DFT results

HSE gives Mg3ZnS4 (P-43m) a calculated smallest valence-to-conduction band separation at the same k-point of 4.15 eV.
vdW-DF2 predicts that rhenium oxide (Re2O7) (P212121, orthorhombic) has a calculated smallest valence-to-conduction band separation at the same k-point of 2.65 eV.
HSE predicts that potassium indium oxide (KInO) (C2/m, monoclinic) has a calculated smallest valence-to-conduction band separation at the same k-point of 1.45 eV and a calculated band-gap energy (incl. SOC) of 0.93 eV.
HSE predicts that Rb3VO3S (R3c) has a calculated smallest valence-to-conduction band separation at the same k-point of 4.53 eV and a calculated band-gap energy (incl. SOC) of 4.51 eV.
Experiment gives CuGaTe2 (I-42d) a band gap of 1.2 eV. HSEsol predicts that chalcopyrite CuGaTe2 has a calculated smallest valence-to-conduction band separation at the same k-point of 1.40 eV.
Experimentally, Al2O3 (α, R-3c) has a band gap of 8.8 eV (300 K). HSE predicts that θ-Al2O3 (C2/m, monoclinic) has a calculated smallest valence-to-conduction band separation at the same k-point of 6.92 eV.
HSE gives Ba2Si2O5(OH)2·H2O (Fdd2, orthorhombic) a calculated smallest valence-to-conduction band separation at the same k-point of 6.59 eV and a calculated band-gap energy (incl. SOC) of 6.59 eV.
Measurements on Cs2MgGe3Se8 (P212121) find a band gap of 2.04 eV (orthorhombic). rVV10 predicts that Cs2MgGe3Se8 (P212121, orthorhombic) has a calculated smallest valence-to-conduction band separation at the same k-point of 1.05 eV.
HSE gives MgWO4·H2O (P-1, triclinic) a calculated smallest valence-to-conduction band separation at the same k-point of 6.58 eV and a calculated band-gap energy (incl. SOC) of 6.48 eV.
HSE gives calcium aluminum oxide (Ca3Al2O6) (R-3m, rhombohedral) a calculated smallest valence-to-conduction band separation at the same k-point of 4.76 eV.
r²SCAN+U+rVV10 gives copper osmium fluoride (CuOs2F12) (P-1, triclinic) a calculated smallest valence-to-conduction band separation at the same k-point of 1.49 eV and a calculated band-gap energy (incl. SOC) of 1.43 eV.
HSE gives strontium mercury fluoride (SrHgF6) (R-3m, rhombohedral) a calculated smallest valence-to-conduction band separation at the same k-point of 2.35 eV and a calculated band-gap energy (incl. SOC) of 2.25 eV.